* Nb4AlC3 (P63/mmc): r2SCAN isotropic shear modulus 154 GPa, isotropic Young's modulus 376 GPa, isotropic Poisson's ratio 0.223, elastic constant C11 442 GPa, elastic constant C12 129 GPa, elastic constant C13 135 GPa [experimental value: shear modulus 127 GPa, Young's modulus 306 GPa, Poisson's ratio 0.2 (413 MAX phase)]
* o-Zr3N4, absolute temperature 600 K: r2SCAN median free path (heat carriers) 4.3 nm, median speed (heat carriers) 2.9 km/s, median lifetime (heat carriers) 1.6 ps
* 1T-TaSe2/single-layer PtSe2 contact: r2SCAN+rVV10 unrelaxed work of separation 0.279 J/m², spacing 3.353 Å, work function of the contact 4.848 eV
* K3SbSe3 (P213, no. 198): r2SCAN+rVV10 lattice thermal conductivity along a at 300 K by the Boltzmann equation in r2SCAN 0.42 W/(m K), lattice thermal conductivity along b at 300 K by the Boltzmann equation in r2SCAN 0.42 W/(m K), lattice thermal conductivity along c at 300 K by the Boltzmann equation in r2SCAN 0.42 W/(m K), free path beyond which half of the heat is carried at 300 K by the Boltzmann equation in r2SCAN 13.1 nm, mean lattice thermal conductivity with one isotope of each element at 300 K by the Boltzmann equation in r2SCAN 0.42 W/(m K), share of the heat-carrying phonons' scattering that is by four-phonon collisions at 300 K by the Boltzmann equation in r2SCAN 9.6 %
* VCrMn2 (Fm-3m, no. 225): r2SCAN states at the Fermi level per eV per atom of its element (V 3d) 0.23, states at the Fermi level per eV per atom of its element (Cr 3d) 0.31, states at the Fermi level per eV per atom of its element (Mn 3d) 0.13
* Sc4Ni2In3Si (P2/m): r2SCAN density 5.91 g/cm³, energy above competing phases 38 meV/atom, cohesive energy 4.36 eV/atom, states at Fermi level 0.43 per eV per atom
* NdS(100)/TiAl3(001) stack: r2SCAN+rVV10 work of separation 1.47 J/m², shortest distance across 2.54 Å, contact potential -1.95 eV
* β-Ga2O3 (C2/m, no. 12), defect pair of Ga-site Zn and O-site N: HSE06 (remark: the host may rearrange around N_O–Zn_Ga(+4)) net spin moment (charge +4) 0 μB
* SrHfO3 (R-3c, no. 167): r2SCAN quadrupole coupling size (Hf) 376 MHz, highest NQR line (Hf) 80.5 MHz, field gradient Vzz (O) 1.05 ×10²¹ V/m², field gradient's asymmetry (O) 0.10, quadrupole coupling size (O) 0.652 MHz, highest NQR line (O) 0.195 MHz
* C13H16N2O4 (P21): r2SCAN+rVV10 volume 8.2 Å³ per atom
* SrAu2SnSe4 (I222, no. 23), valence-band holes: r2SCAN + spin-orbit coupling (remark: The undoped crystal's own electrons and holes change the coefficient by 10 μV/K or more up to 10¹⁸ per cm³ at 900 K, and the second set's often at heavier doping and lower temperature too. Those values hang on the gap, and on giving electrons and holes the same relaxation time. r2SCAN usually makes a gap too narrow. HSE06 gives these bands a gap of 1.28 eV) highest power factor over relaxation time (300 K) 4.2 ×10¹⁰ W/(m K² s), highest power factor over relaxation time (600 K) 11 ×10¹⁰ W/(m K² s), highest power factor over relaxation time (900 K) 17 ×10¹⁰ W/(m K² s)
* Ba2CeMg2Bi4 (C2/m): r2SCAN+rVV10 sizes of spin moments (with spin-orbit coupling, Ce) 1.09 μB
* KCuRuF6 (C2, no. 5): r2SCAN field gradient Vzz (K) -1.82 ×10²¹ V/m², field gradient's asymmetry (K) 0.05, quadrupole coupling size (K) 2.65 MHz, highest NQR line (K) 1.33 MHz, field gradient Vzz (Cu) -17.2 ×10²¹ V/m², field gradient's asymmetry (Cu) 0.08
* GaAl4P5 (Imm2), Al on Ga's site, in the growth that favours it most: r2SCAN with HSE06 band edges formation energy with Fermi level at valence band top (charge 0) -0.03 eV
* double perovskite La2CuIrO6 (P-1, no. 2): r2SCAN+U electrons per atom (filled shells, Ir 5d) 6.6, band centre from the Fermi level (filled shells, Ir 5d) -3.76 eV, electrons per atom (filled shells, O 2p) 4.9, band centre from the Fermi level (filled shells, O 2p) -3.92 eV
* MgBi2O6 (P42/mnm, no. 136), (0 0 1) slab, 9.8 Å thick: r2SCAN surface electron affinity 6.38 eV
* ZnGeTeO6 (P312, no. 149): r2SCAN (remark: signs depend on the cell's orientation) ions' part of the Pockels coefficient (r22) 0.28 pm/V, ions' part of the Pockels coefficient (r41) 0.21 pm/V
* CaIn2TiO6 (R3, no. 146), neutral Ca self-interstitial, supercell size: 40 atoms: r2SCAN net spin moment of the cell 1.926 μB, largest spin moment on one atom 0.671 μB
* KAgCl2 (Cmcm, no. 63): r2SCAN+rVV10 electrons per atom (filled shells, K 3p) 6.0, band centre from the valence band top (filled shells, K 3p) -12.61 eV, electrons per atom (filled shells, Ag 4d) 9.9, band centre from the valence band top (filled shells, Ag 4d) -2.08 eV, electrons per atom (filled shells, Cl 3p) 5.7, band centre from the valence band top (filled shells, Cl 3p) -2.65 eV
* marcasite-type RuAs2 (Pnnm, no. 58): AM05 formation energy -0.42 eV per atom
* Cu2ZnSiSe2S2 (C2), at 300 K: r2SCAN frequency below which heat is carried (50%) 33 cm-1, frequency below which heat is carried (90%) 62 cm-1
* LaCoRuGa2 (I-4m2, no. 119): r2SCAN states at the Fermi level per eV per atom of its element (La 5d) 0.34, states at the Fermi level per eV per atom of its element (La 4f) 0.037, states at the Fermi level per eV per atom of its element (Co 3d) 0.43, states at the Fermi level per eV per atom of its element (Ru 4d) 0.25, states at the Fermi level per eV per atom of its element (Ga 4s) 0.013, states at the Fermi level per eV per atom of its element (Ga 4p) 0.20
* LaZn2GaAl (Imm2), +0.5% biaxial strain in the (001) plane: r2SCAN density of states within about 0.2 eV of the Fermi level 0.282 states/eV per atom, energy relative to the unstrained cell 0.350 meV/atom, mean in-plane stress, positive in tension 0.522 GPa
* ZrNiSn half-Heusler: HSE06 computed least direct gap 1.23 eV [experimental value: smallest direct gap 1.0 eV (half-Heusler, single crystal, optical reflectivity with Kramers-Kronig analysis)]